## monoclinic Cd2Zn3S4Se (#8)
DFT (PBE) results
direction-averaged hole mass m_h (harmonic mean): 0.338 m_0
ΔE_mix vs. Imm2 Cd5S4Se and Imm2 Zn5S4Se: 9.400 meV per atom

## orthorhombic Al2NiFe (#47)
r2SCAN meta-GGA results
maximum local magnetic moment: 2.31 μB
magnetisation μ_0M: 0.00 T
magnitude of the spin polarization at the Fermi level: 0.0 %
energetic preference for ferromagnetism over the lowest-lying alternative ordering: -17.2 meV per magnetic atom

## rock-salt CaSe (#225)
DFT-LDA results
volume per atom: 24.3 A^3/atom

## CaH2O2, sheet, +3% biaxial strain in its plane
DFT (PBE) results
E_vac − E_VBM: 4.92 eV

## cubic Be4FeMn (#216), double counting: fixed, kelvin: 600
PBEsol+DMFT at 600 K with a fixed double counting, paramagnetic results
E_g (DMFT, paramagnetic): 0.0 eV
largest dynamically screened local magnetic moment along a single axis in the paramagnetic phase (DMFT): 1.9 μB
maximum instantaneous local moment along a single axis (DMFT): 2.55 μB

## zinc-blende ZnSe (F-43m)
r2SCAN, with polar phonons by Feynman's polaron results
phonon-renormalised electron mass (Fröhlich polaron): 0.134 m_0
large-polaron mass m_pol (holes): 0.803 m_0

## CaPtP (P-6m2)
r2SCAN, for the best-conducting or the mean polarisation results
photon energy at which the interband ε_2 reaches 1 for the best-conducting or the mean polarization: 0.94 eV
first plasmon energy E_p (best-conducting or mean polarisation): 14.60 eV

## YFeBr (P-3m1)
r2SCAN+rVV10 results
remark: the magnetic order is undecided
net magnetization: 0.39 μB/atom

## hexagonal MoNbN2 (#194)
DFT (PBEsol) results
lowest Γ-point phonon frequency excluding acoustic modes (imaginary reported as negative): 142.0 cm^-1

## KBiF6 (R-3)
PBE0 results
calculated direct gap E_g^dir: 6.65 eV
ρ: 3.00 g/cm^3
formation energy with respect to competing phases: -79 meV per atom

## BaHfCl6 (P-31c)
HSE06 hybrid DFT results
calculated direct gap E_g^dir: 5.59 eV

## (0001) rhombohedral Cu3Rb3Sb2 surface (#166)
r2SCAN+rVV10 results
VBM depth below vacuum (semi-local functional): 2.85 eV
surface electron affinity at the semilocal level: 1.39 eV

## orthorhombic CoF3 (#65), double counting: following, kelvin: 600
PBEsol+DMFT at 600 K, paramagnetic results
E_g (DMFT, paramagnetic): 3.9 eV
largest dynamically screened local magnetic moment along a single axis in the paramagnetic phase (DMFT): 3.8 μB
maximum instantaneous local moment along a single axis (DMFT): 3.82 μB

## hcp Mg (#194)
PBE+D3 results
volume per atom: 22.7 A^3/atom
experiment: volume 23.24 Å³/atom (diffraction)

## rhombohedral Mo2MgO7 (#148)
PBEsol, Reuss's bound at 300 K results
PBEsol-calculated K_Reuss at 300 K: 12 GPa

## hexagonal CoSc6Sb2 (#189)
DFT (PBE) results
formation energy per atom: -0.62 eV/atom